DFT results

orthorhombic WScB4 (#65), spin-paired calculation by DFT-r2SCAN -> shear modulus of elasticity 225 GPa, Young modulus 525 GPa
orthorhombic ZnMgSc2Si2 (#71) by DFT-r2SCAN -> shear modulus of elasticity 62 GPa, Young modulus 150 GPa
orthorhombic ZnCuTb (#62) by DFT-PBE -> shear modulus of elasticity 17 GPa, Young modulus 48 GPa
NiVSe (Pnma) by DFT-PBE -> shear modulus of elasticity 26 GPa, Young modulus 72 GPa
monoclinic NaGeNbO5 (#15) by DFT-r2SCAN -> shear modulus of elasticity 50 GPa, Young modulus 126 GPa
cubic La3Sb (#221) by DFT-r2SCAN -> shear modulus of elasticity 25 GPa, Young modulus 64 GPa
hexagonal TaTbB4 (#191) by DFT-PBE -> shear modulus of elasticity 212 GPa, Young modulus 485 GPa
MgV2Rh4Pd5 (P4/mmm) by DFT-r2SCAN -> shear modulus of elasticity 99.5 GPa, Young modulus 257 GPa
h-RuScSi by DFT-r2SCAN -> shear modulus of elasticity 109 GPa, Young modulus 269 GPa
hexagonal NbRbO2 (#194) by r2SCAN+rVV10 -> shear modulus of elasticity 96 GPa, Young modulus 238 GPa
tiemannite (HgSe) by DFT-r2SCAN -> shear modulus of elasticity 14 GPa, Young modulus 37 GPa; vs measured: shear modulus = 14.8 GPa (isotropic average of measured elastic constants)
rock-salt YP (Fm-3m) by DFT-PBE -> shear modulus of elasticity 59 GPa, Young modulus 145 GPa
tetragonal SnAuRbPo3 (#103) by r2SCAN+rVV10 -> shear modulus of elasticity 8 GPa, Young modulus 21 GPa
Li2CdGe (Fm-3m) by DFT-r2SCAN -> shear modulus of elasticity 15 GPa, Young modulus 41 GPa
monoclinic Au2KSbP2 (#15) by r2SCAN+rVV10 -> shear modulus of elasticity 18 GPa, Young modulus 48 GPa
L12 Co3Nb by DFT-r2SCAN -> shear modulus of elasticity 81 GPa, Young modulus 219 GPa
monoclinic LiN3 (#12) by r2SCAN+rVV10 -> shear modulus of elasticity 20 GPa, Young modulus 51 GPa
trigonal SnPbAs2 (#156) by DFT-r2SCAN -> shear modulus of elasticity 19 GPa, Young modulus 48 GPa
monoclinic Au2Cr (#12) by DFT-r2SCAN -> shear modulus of elasticity 39 GPa, Young modulus 106 GPa
hexagonal Al2Co3Gd (#191) by DFT-r2SCAN -> shear modulus of elasticity 53 GPa, Young modulus 140 GPa
orthorhombic SnRb2O3 (#63) by r2SCAN+rVV10 -> shear modulus of elasticity 19 GPa, Young modulus 52 GPa
tetragonal Tl5Se2Br (#140) by DFT-r2SCAN -> shear modulus of elasticity 11 GPa, Young modulus 29 GPa
V2InC (P63/mmc) by DFT-r2SCAN -> shear modulus of elasticity 112 GPa, Young modulus 274 GPa
tetragonal Fe2EuGe2 (#139) by DFT-r2SCAN -> shear modulus of elasticity 40 GPa, Young modulus 103 GPa